Computed values

[r²SCAN] Sc5Bi3S(10-10) [No. 193], terminated by Bi over Sc: WF = 4.03 eV
[r2SCAN+rVV10] amorphous Si54N46 at 2.782 g/cm³ (remark: a learned potential made the glass): site-averaged N Born charge = -2.85 e, site-averaged Si Born charge = 2.43 e
[HSE06] CsKNa2Te2 [No. 99], (110) plane strained biaxially by +2.4%: wavenumber of the lowest-lying optical phonon at the Brillouin zone centre (negative if imaginary) = 43.86 1/cm
[r²SCAN] MoCr2Si [No. 40]: elastic stiffness C44 = 159 GPa, elastic stiffness C55 = 127 GPa, elastic stiffness C66 = 131 GPa
[HSE06] zinc-blende CdTe [No. 216], iodine dopant on a tellurium site (remark: shallow levels aren't counted): stable charge state for all Fermi levels in the gap = 1 e
[r2SCAN+rVV10] InNpCl5 [C2/c]: CBM effective mass = 30.00 m₀
[r²SCAN] LaPd6Al12 [No. 166]: shortest Pd–Al bond length = 2.48 angstrom, shortest La–Al bond length = 3.26 angstrom
[PBE0] Cs2Pb3Po(CO3)2F2 [R3m]: V/N = 22.6 Å³/atom
[r2SCAN with HSE06's shift] non-crystalline Te69Sb31 (remark: a learned potential made the glass): n (λ = 1550 nm) = 5.055
[r²SCAN] AgHf2BO6 [No. 2]: V/N = 11.6 Å³/atom
[LDA (VWN)] BAs [No. 166]: calculated bandgap = 0.17 eV [experiment: BAs (cubic (zinc blende), F-43m): band gap 1.82 eV (single crystal, 300 K, UV-visible absorption)]
[r2SCAN with HSE06 band edges] TiO2(B) [No. 12], oxygen vacancy, 4i site at (0.13, 0, 0.5), under the growth conditions most favorable for the defect (remark: further charges may be stable): midgap formation energy = -1.59 eV